Calculated properties

According to PET-OMat, harmonic, on a structure that the potential relaxed and DFT didn't, LaAcIn (P63/mmc) has a lowest zone-center optical phonon frequency (MLIP, imaginary shown as negative) of 40 cm⁻¹, a maximum phonon frequency at Γ from a machine-learned interatomic potential (no NAC) of 122 cm⁻¹, a MLIP-predicted frequency of the softest cell-doubling mode (negative for an unstable mode) of -29 cm⁻¹, a largest imaginary phonon frequency from a machine-learning potential (given as negative, 0 if none) of -29 cm⁻¹ and an upper limit of the phonon spectrum predicted by an ML potential of 124 cm⁻¹.

At the PET-OMAD, harmonic (on a structure that the potential relaxed and DFT didn't) level, SrPd3As (P4mm) shows a lowest zone-center optical phonon frequency (MLIP, imaginary shown as negative) of 84 cm⁻¹, a maximum phonon frequency at Γ from a machine-learned interatomic potential (no NAC) of 262 cm⁻¹, a MLIP-predicted frequency of the softest cell-doubling mode (negative for an unstable mode) of 32 cm⁻¹, a largest imaginary phonon frequency from a machine-learning potential (given as negative, 0 if none) of 0 cm⁻¹, an upper limit of the phonon spectrum predicted by an ML potential of 286 cm⁻¹ and an average phonon frequency from a machine-learning interatomic potential of 130 cm⁻¹.

At the a learned potential, harmonic, on a structure that the potential relaxed and DFT didn't level, BiSn3F9 (R-3) shows a lowest zone-center optical phonon frequency (MLIP, imaginary shown as negative) of 29 cm⁻¹, a maximum phonon frequency at Γ from a machine-learned interatomic potential (no NAC) of 537 cm⁻¹, a MLIP-predicted frequency of the softest cell-doubling mode (negative for an unstable mode) of -5 cm⁻¹ and an upper limit of the phonon spectrum predicted by an ML potential of 539 cm⁻¹.

According to PET-MAD, harmonic (on a structure that the potential relaxed and DFT didn't), CaCd2Al2 (I4/mmm) (element: Ca) has a lowest zone-center optical phonon frequency (MLIP, imaginary shown as negative) of 84 cm⁻¹, a maximum phonon frequency at Γ from a machine-learned interatomic potential (no NAC) of 369 cm⁻¹, a MLIP-predicted frequency of the softest cell-doubling mode (negative for an unstable mode) of 47 cm⁻¹, a largest imaginary phonon frequency from a machine-learning potential (given as negative, 0 if none) of 0 cm⁻¹, an upper limit of the phonon spectrum predicted by an ML potential of 378 cm⁻¹ and an average phonon frequency from a machine-learning interatomic potential of 154 cm⁻¹.

At the PET-MAD, harmonic (on a structure that the potential relaxed and DFT didn't) level, ScP (Fm-3m) shows a lowest zone-center optical phonon frequency (MLIP, imaginary shown as negative) of 291 cm⁻¹, a maximum phonon frequency at Γ from a machine-learned interatomic potential (no NAC) of 291 cm⁻¹, a MLIP-predicted frequency of the softest cell-doubling mode (negative for an unstable mode) of 135 cm⁻¹, a largest imaginary phonon frequency from a machine-learning potential (given as negative, 0 if none) of 0 cm⁻¹, an upper limit of the phonon spectrum predicted by an ML potential of 360 cm⁻¹ and an average phonon frequency from a machine-learning interatomic potential of 235 cm⁻¹.

According to PET-MAD, harmonic (on a structure that the potential relaxed and DFT didn't), InPb3 (Pm-3m) has a lowest zone-center optical phonon frequency (MLIP, imaginary shown as negative) of 23 cm⁻¹, a maximum phonon frequency at Γ from a machine-learned interatomic potential (no NAC) of 67 cm⁻¹, a MLIP-predicted frequency of the softest cell-doubling mode (negative for an unstable mode) of 14 cm⁻¹, a largest imaginary phonon frequency from a machine-learning potential (given as negative, 0 if none) of 0 cm⁻¹, an upper limit of the phonon spectrum predicted by an ML potential of 72 cm⁻¹ and an average phonon frequency from a machine-learning interatomic potential of 47 cm⁻¹.

At the a learned potential, harmonic, on a structure that the potential relaxed and DFT didn't level, NaBC2O6 (P-4m2) shows a lowest zone-center optical phonon frequency (MLIP, imaginary shown as negative) of -82 cm⁻¹, a maximum phonon frequency at Γ from a machine-learned interatomic potential (no NAC) of 1732 cm⁻¹, a MLIP-predicted frequency of the softest cell-doubling mode (negative for an unstable mode) of -95 cm⁻¹, a largest imaginary phonon frequency from a machine-learning potential (given as negative, 0 if none) of -95 cm⁻¹ and an upper limit of the phonon spectrum predicted by an ML potential of 1806 cm⁻¹.

According to PET-MAD, harmonic (on a structure that the potential relaxed and DFT didn't), AcN (P63/mmc) has a lowest zone-center optical phonon frequency (MLIP, imaginary shown as negative) of 77 cm⁻¹, a maximum phonon frequency at Γ from a machine-learned interatomic potential (no NAC) of 349 cm⁻¹, a MLIP-predicted frequency of the softest cell-doubling mode (negative for an unstable mode) of 36 cm⁻¹, a largest imaginary phonon frequency from a machine-learning potential (given as negative, 0 if none) of 0 cm⁻¹, an upper limit of the phonon spectrum predicted by an ML potential of 481 cm⁻¹ and an average phonon frequency from a machine-learning interatomic potential of 206 cm⁻¹.

According to a learned potential, harmonic, on a structure that the potential relaxed and DFT didn't, CaTaO4H (Cmc21) has a lowest zone-center optical phonon frequency (MLIP, imaginary shown as negative) of 77 cm⁻¹, a maximum phonon frequency at Γ from a machine-learned interatomic potential (no NAC) of 3803 cm⁻¹, a MLIP-predicted frequency of the softest cell-doubling mode (negative for an unstable mode) of -118 cm⁻¹, a largest imaginary phonon frequency from a machine-learning potential (given as negative, 0 if none) of -119 cm⁻¹ and an upper limit of the phonon spectrum predicted by an ML potential of 3812 cm⁻¹.

According to a learned potential, harmonic, on a structure that the potential relaxed and DFT didn't, ScNb2As (Cmcm) has a lowest zone-center optical phonon frequency (MLIP, imaginary shown as negative) of 79 cm⁻¹, a maximum phonon frequency at Γ from a machine-learned interatomic potential (no NAC) of 267 cm⁻¹, a MLIP-predicted frequency of the softest cell-doubling mode (negative for an unstable mode) of 43 cm⁻¹, a largest imaginary phonon frequency from a machine-learning potential (given as negative, 0 if none) of 0 cm⁻¹, an upper limit of the phonon spectrum predicted by an ML potential of 267 cm⁻¹ and an average phonon frequency from a machine-learning interatomic potential of 187 cm⁻¹.

At the a learned potential, harmonic, on a structure that the potential relaxed and DFT didn't level, YNiPdAl3 (P-6m2) (element: Y) shows a lowest zone-center optical phonon frequency (MLIP, imaginary shown as negative) of 131 cm⁻¹, a maximum phonon frequency at Γ from a machine-learned interatomic potential (no NAC) of 472 cm⁻¹, a MLIP-predicted frequency of the softest cell-doubling mode (negative for an unstable mode) of 86 cm⁻¹, a largest imaginary phonon frequency from a machine-learning potential (given as negative, 0 if none) of 0 cm⁻¹, an upper limit of the phonon spectrum predicted by an ML potential of 480 cm⁻¹ and an average phonon frequency from a machine-learning interatomic potential of 204 cm⁻¹.

According to PET-MAD, harmonic, on a structure that the potential relaxed and DFT didn't, Tl5Zn2F13 (Cmmm) has a lowest zone-center optical phonon frequency (MLIP, imaginary shown as negative) of 27 cm⁻¹, a maximum phonon frequency at Γ from a machine-learned interatomic potential (no NAC) of 443 cm⁻¹, a MLIP-predicted frequency of the softest cell-doubling mode (negative for an unstable mode) of 13 cm⁻¹, a largest imaginary phonon frequency from a machine-learning potential (given as negative, 0 if none) of 0 cm⁻¹, an upper limit of the phonon spectrum predicted by an ML potential of 506 cm⁻¹ and an average phonon frequency from a machine-learning interatomic potential of 190 cm⁻¹.

At the PET-MAD, harmonic (on a structure that the potential relaxed and DFT didn't) level, LaBC5 (I41md) shows a lowest zone-center optical phonon frequency (MLIP, imaginary shown as negative) of 99 cm⁻¹, a maximum phonon frequency at Γ from a machine-learned interatomic potential (no NAC) of 1219 cm⁻¹, a MLIP-predicted frequency of the softest cell-doubling mode (negative for an unstable mode) of 45 cm⁻¹, a largest imaginary phonon frequency from a machine-learning potential (given as negative, 0 if none) of 0 cm⁻¹, an upper limit of the phonon spectrum predicted by an ML potential of 1219 cm⁻¹ and an average phonon frequency from a machine-learning interatomic potential of 627 cm⁻¹.

At the a learned potential, harmonic, on a structure that the potential relaxed and DFT didn't level, MgZr (Pm-3m) shows a lowest zone-center optical phonon frequency (MLIP, imaginary shown as negative) of 268 cm⁻¹, a maximum phonon frequency at Γ from a machine-learned interatomic potential (no NAC) of 268 cm⁻¹, a MLIP-predicted frequency of the softest cell-doubling mode (negative for an unstable mode) of 80 cm⁻¹, a largest imaginary phonon frequency from a machine-learning potential (given as negative, 0 if none) of 0 cm⁻¹, an upper limit of the phonon spectrum predicted by an ML potential of 287 cm⁻¹ and an average phonon frequency from a machine-learning interatomic potential of 186 cm⁻¹.

At the a learned potential, harmonic, on a structure that the potential relaxed and DFT didn't level, BaAg2Sb2 (I4/mmm) shows a lowest zone-center optical phonon frequency (MLIP, imaginary shown as negative) of -59 cm⁻¹, a maximum phonon frequency at Γ from a machine-learned interatomic potential (no NAC) of 165 cm⁻¹, a MLIP-predicted frequency of the softest cell-doubling mode (negative for an unstable mode) of -41 cm⁻¹, a largest imaginary phonon frequency from a machine-learning potential (given as negative, 0 if none) of -59 cm⁻¹ and an upper limit of the phonon spectrum predicted by an ML potential of 165 cm⁻¹.

At the a learned potential, harmonic, on a structure that the potential relaxed and DFT didn't level, Pd3AuTl2Se (P4/nmm) shows a lowest zone-center optical phonon frequency (MLIP, imaginary shown as negative) of 28 cm⁻¹, a maximum phonon frequency at Γ from a machine-learned interatomic potential (no NAC) of 184 cm⁻¹, a MLIP-predicted frequency of the softest cell-doubling mode (negative for an unstable mode) of 5 cm⁻¹, a largest imaginary phonon frequency from a machine-learning potential (given as negative, 0 if none) of 0 cm⁻¹, an upper limit of the phonon spectrum predicted by an ML potential of 197 cm⁻¹ and an average phonon frequency from a machine-learning interatomic potential of 102 cm⁻¹.

According to a learned potential, harmonic, on a structure that the potential relaxed and DFT didn't, AgCa3SbO6 (R-3c) (element: Sb) has a lowest zone-center optical phonon frequency (MLIP, imaginary shown as negative) of 50 cm⁻¹, a maximum phonon frequency at Γ from a machine-learned interatomic potential (no NAC) of 672 cm⁻¹, a MLIP-predicted frequency of the softest cell-doubling mode (negative for an unstable mode) of 48 cm⁻¹, a largest imaginary phonon frequency from a machine-learning potential (given as negative, 0 if none) of 0 cm⁻¹, an upper limit of the phonon spectrum predicted by an ML potential of 689 cm⁻¹ and an average phonon frequency from a machine-learning interatomic potential of 309 cm⁻¹.

At the a learned potential, harmonic, on a structure that the potential relaxed and DFT didn't level, iron(III) vanadate (I41md) shows a lowest zone-center optical phonon frequency (MLIP, imaginary shown as negative) of -277 cm⁻¹, a maximum phonon frequency at Γ from a machine-learned interatomic potential (no NAC) of 808 cm⁻¹, a MLIP-predicted frequency of the softest cell-doubling mode (negative for an unstable mode) of -250 cm⁻¹, a largest imaginary phonon frequency from a machine-learning potential (given as negative, 0 if none) of -277 cm⁻¹ and an upper limit of the phonon spectrum predicted by an ML potential of 831 cm⁻¹.

At the a learned potential, harmonic, on a structure that the potential relaxed and DFT didn't level, TlCuBe2Te4 (I-4) shows a lowest zone-center optical phonon frequency (MLIP, imaginary shown as negative) of 52 cm⁻¹, a maximum phonon frequency at Γ from a machine-learned interatomic potential (no NAC) of 498 cm⁻¹, a MLIP-predicted frequency of the softest cell-doubling mode (negative for an unstable mode) of 39 cm⁻¹, a largest imaginary phonon frequency from a machine-learning potential (given as negative, 0 if none) of 0 cm⁻¹, an upper limit of the phonon spectrum predicted by an ML potential of 503 cm⁻¹ and an average phonon frequency from a machine-learning interatomic potential of 195 cm⁻¹.

At the a learned potential, harmonic, on a structure that the potential relaxed and DFT didn't level, BaMg2P2 (I4/mmm) (element: Ba) shows a lowest zone-center optical phonon frequency (MLIP, imaginary shown as negative) of 67 cm⁻¹, a maximum phonon frequency at Γ from a machine-learned interatomic potential (no NAC) of 357 cm⁻¹, a MLIP-predicted frequency of the softest cell-doubling mode (negative for an unstable mode) of 36 cm⁻¹, a largest imaginary phonon frequency from a machine-learning potential (given as negative, 0 if none) of 0 cm⁻¹, an upper limit of the phonon spectrum predicted by an ML potential of 396 cm⁻¹ and an average phonon frequency from a machine-learning interatomic potential of 213 cm⁻¹.

According to PET-OMAD, harmonic, on a structure that the potential relaxed and DFT didn't, SrCdBiH (P-3m1) (element: Sr) has a lowest zone-center optical phonon frequency (MLIP, imaginary shown as negative) of 45 cm⁻¹, a maximum phonon frequency at Γ from a machine-learned interatomic potential (no NAC) of 1259 cm⁻¹, a MLIP-predicted frequency of the softest cell-doubling mode (negative for an unstable mode) of -11 cm⁻¹, a largest imaginary phonon frequency from a machine-learning potential (given as negative, 0 if none) of -20 cm⁻¹ and an upper limit of the phonon spectrum predicted by an ML potential of 1259 cm⁻¹.

At the PET-OMAD, harmonic, on a structure that the potential relaxed and DFT didn't level, ScAg2Ga (Fm-3m) shows a lowest zone-center optical phonon frequency (MLIP, imaginary shown as negative) of 100 cm⁻¹, a maximum phonon frequency at Γ from a machine-learned interatomic potential (no NAC) of 215 cm⁻¹, a MLIP-predicted frequency of the softest cell-doubling mode (negative for an unstable mode) of -31 cm⁻¹, a largest imaginary phonon frequency from a machine-learning potential (given as negative, 0 if none) of -31 cm⁻¹ and an upper limit of the phonon spectrum predicted by an ML potential of 230 cm⁻¹.

At the PET-MAD, harmonic (on a structure that the potential relaxed and DFT didn't) level, strontium carbonate (R32) shows a lowest zone-center optical phonon frequency (MLIP, imaginary shown as negative) of 23 cm⁻¹, a maximum phonon frequency at Γ from a machine-learned interatomic potential (no NAC) of 1389 cm⁻¹, a MLIP-predicted frequency of the softest cell-doubling mode (negative for an unstable mode) of -66 cm⁻¹, a largest imaginary phonon frequency from a machine-learning potential (given as negative, 0 if none) of -66 cm⁻¹ and an upper limit of the phonon spectrum predicted by an ML potential of 1495 cm⁻¹. In experiments on SrCO3 (Pnma), the highest zone-centre phonon is 1546 cm⁻¹ (298 K, Raman spectroscopy).

At the a learned potential, harmonic, on a structure that the potential relaxed and DFT didn't level, molybdic oxide (Pmc21) shows a lowest zone-center optical phonon frequency (MLIP, imaginary shown as negative) of -48 cm⁻¹, a maximum phonon frequency at Γ from a machine-learned interatomic potential (no NAC) of 1019 cm⁻¹, a MLIP-predicted frequency of the softest cell-doubling mode (negative for an unstable mode) of -53 cm⁻¹, a largest imaginary phonon frequency from a machine-learning potential (given as negative, 0 if none) of -53 cm⁻¹ and an upper limit of the phonon spectrum predicted by an ML potential of 1031 cm⁻¹. In the lab, MoO3 (orthorhombic alpha, Pnma) shows a highest zone-centre phonon of 994 cm⁻¹ (powder, micro-Raman).